First-principles data

CaMg11Pd (C2/m) by DFT-r2SCAN => density of states within about 0.4 eV of the Fermi level 0.454 states/eV per atom
Cd3MgSeTe3 (R3m) by DFT-PBEsol => lowest optical phonon at the zone centre (negative if imaginary) 23.77 cm⁻¹
ScNb2B6 (P6/mmm) by DFT-r2SCAN => shear modulus 236 GPa, Young's modulus 546 GPa
P21/m HfTe3(001) on Pmc21 AlInN2(100) [wurtzite (11-20)] by r²SCAN+rVV10 with HSE06 band edges (remark: this method failed a lab check: a barrier's change between two metals on one substrate) => electron barrier 1.72 eV, hole barrier 0.79 eV
C14H6S4 (C2/c) by DFT-HSE06 => computed least direct gap 2.89 eV, computed band gap with spin-orbit coupling 2.84 eV
cubic Sc2O3 (Ia-3), interstitial Ru by r²SCAN with HSE06 band edges (remark: further charges may be stable) => emission width at 300 K (hole capture at charge +1) 0.76 eV
NbNiRh (Amm2) by DFT-r2SCAN => wavelength (dip in reflectance) 690 nm, reflectance (dip in reflectance) 56 %
GaGe2NiY(001) slab (Cmmm), YGe termination above NiGaGe by DFT-r2SCAN => work function 3.8 eV
calcite (CCaO3) by rVV10, Reuss's bound, as under hydrostatic pressure => bulk modulus 79 GPa; vs measured: bulk modulus = 73.3 GPa (295 K, Voigt-Reuss-Hill average of measured elastic constants)
AlFeIr2 (P4/mmm) by r²SCAN + spin-orbit coupling => orbital moments (spins along a, Al) -0.003 μB
C3N2Ti6(001) slab (C2/m), 2 N termination above 3 Ti by DFT-r2SCAN => work function 5.8 eV
Ce2LiO6Os (P21/c) by DFT-r2SCAN => hole mass (harmonic mean over directions) 1.994 m_e, largest spin moment on one atom 0.974 μB
La4RhPt (P21/m) by DFT-r2SCAN => plasma frequency 3.25 eV, rms Fermi velocity 3.52 ×10⁵ m/s, resistivity times mean free path 17.5 ×10⁻¹⁶ Ω m², lowest plasma frequency 2.92 eV, highest plasma frequency 3.59 eV, resistivity times mean free path along best axis 14.5 ×10⁻¹⁶ Ω m²
ClHPaSe (R3m) by r²SCAN+rVV10 => field gradient Vzz (H) -0.50 ×10²¹ V/m², field gradient's asymmetry (H) 0.00, quadrupole coupling size (H) 0.035 MHz, highest NQR line (H) 0.026 MHz, field gradient Vzz (Se) 2.01 ×10²¹ V/m², field gradient's asymmetry (Se) 0.00
ordered Ba0.5Sr0.5Si2 (F-43m) by DFT-r2SCAN => energy of formation -0.2 eV/atom
Cu3PSe4 (P-43m) by DFT-r2SCAN => plasma frequency 1.98 eV, rms Fermi velocity 3.50 ×10⁵ m/s, resistivity times mean free path 48.9 ×10⁻¹⁶ Ω m²
BY (R-3m) by r²SCAN+rVV10 => shear modulus 31.0 GPa, Young's modulus 82.7 GPa, Poisson ratio 0.34, density 4.85 g/cm³, hydrostatic bulk modulus 82.6 GPa, universal anisotropy index 13
B27-BTi by PBE0 => volume 10 Å³/atom; vs measured: volume = 10.67 Å³/atom (diffraction)
Au7Ge4Sr3 (Imm2) by DFT-r2SCAN => volume 21 Å³/atom
Co3Fe(110) slab (P4/mmm), Co3Fe termination above Co3Fe by DFT-r2SCAN => surface energy 2.6 J/m2
Pd4Sc5Sn (P4/mmm) by DFT-r2SCAN => nearest neighbours (Sc–Pd) 2.83 Å, nearest neighbours (Sc–Sn) 3.14 Å
Al8Cu4Y (I4/mmm) by DFT-r2SCAN => mean Bader basin volume (Y) 15.7 Å³, mean Bader basin volume (Cu) 18.5 Å³, mean Bader basin volume (Al) 13.1 Å³
V2Mo2O11 (R-3m) by r²SCAN + spin-orbit coupling (remark: The undoped crystal's own electrons and holes change the coefficient by 10 μV/K or more up to 10¹⁸ per cm³ at 600 K and up to 10¹⁹ at 900 K, and the second set's often at heavier doping and lower temperature too. Those values, of which some even have their sign reversed, hang on the gap, and on giving electrons and holes the same relaxation time. r2SCAN usually makes a gap too narrow. HSE06 gives these bands a gap of 1.74 eV) => undoped Seebeck coefficient (a, 600 K) -467 μV/K, undoped Seebeck coefficient (a, 900 K) -371 μV/K, undoped Seebeck coefficient (c, 600 K) -626 μV/K, undoped Seebeck coefficient (c, 900 K) -332 μV/K
BBaS3 (P1) by r²SCAN+rVV10 and r²SCAN => largest shear thickness coupling k2 5.6 %, largest clamped film e31f 0.47 C/m², largest harvesting figure 2.7 GPa
OSb2Se2 (C2/m), CB electrons by r²SCAN + spin-orbit coupling (remark: The undoped crystal's own electrons and holes change the coefficient by 10 μV/K or more up to 10¹⁸ per cm³ at 900 K, and the second set's often at heavier doping and lower temperature too. Those values hang on the gap, and on giving electrons and holes the same relaxation time. r2SCAN usually makes a gap too narrow. HSE06 gives these bands a gap of 1.35 eV) => highest power factor over relaxation time (300 K) 17 ×10¹⁰ W/(m K² s), highest power factor over relaxation time (600 K) 31 ×10¹⁰ W/(m K² s), highest power factor over relaxation time (900 K) 42 ×10¹⁰ W/(m K² s)
glassy Ga0.4O0.6, holes trapped by the film itself, mean of the individual site values by DFT-HSE06 (remark: this method failed its lab check; a learned potential made the glass) => effective correlation energy U (charge +1) -0.53 eV
CoCu3Ni4 (P2/m), +2% (001) biaxial strain by HISS (remark: doubtful: the cells may be in different spin or electronic states, so their differences needn't come from the stated change) => density of states within about 0.2 eV of the Fermi level 0.224 states/eV per atom, spin polarisation near the Fermi level -4.90 %, largest spin moment on one atom 2.177 μB, energy relative to the unstrained cell -1.150 meV/atom, mean in-plane stress, positive in tension 2.643 GPa
Cu2MgSiTe4 (I-42m), substitutional F impurity at the Te site (F_{Te}) by r²SCAN+rVV10 with HSE06 band edges => transition level above valence band (+1/-1) 0.76 eV, transition level below conduction band (+1/-1) 0.81 eV
TiAl(101) on top of YF3(001) (β-YF3 structure) by r²SCAN+rVV10 (remark: this method failed a lab check: a work of adhesion's change between two substrates) => work of separation 0.890 J/m², work of adhesion (at most twice the metal's surface energy) 0.894 J/m², contact angle 124 degrees
As2HgK2Na2(11-20) slab (R-3m), thickness t = 5.3 Å by BLYP (remark: doubtful: it includes the strain energy of another functional's geometry) => surface energy 0.2 J/m2
hexagonal GaTe (P63/mmc) by HSE06+D3 => computed least direct gap 1.46 eV, computed band gap with spin-orbit coupling 0.47 eV, density 5.69 g/cm³, energy above competing phases 7 meV/atom; vs measured: GaTe (P63/mmc): smallest direct gap = 1.45 eV (film, optical transmission); GaTe (monoclinic, C2/m): density = 5.44 g/cm³
RbTcCl6 (R-3m) by r²SCAN+rVV10 => colour CIELAB (L*) 52, colour CIELAB (a*) -2, colour CIELAB (b*) 4, colour CIELAB (C*) 4